tetragonal Ba2Ga3Al4Ge (space group P-4m2), neutral Ga-on-Al antisite (site 3 of 3), 40-atom cell; BEEF-vdW; D(E) averaged from about 0.4 eV below to about 0.4 eV above E_F 0.279 states/eV per atom
tetragonal CrPt3 (space group I4/mmm), spins parallel; TM; D(E) averaged from about 0.4 eV below to about 0.4 eV above E_F 1.006 states/eV per atom; spin polarisation in the vicinity of the Fermi level 40.12 %; maximum local spin moment 2.331 μ_B [measured: CrPt3 (Pm-3m): ordered moment = 2.88 μB (for Cr, polarized neutron diffraction)]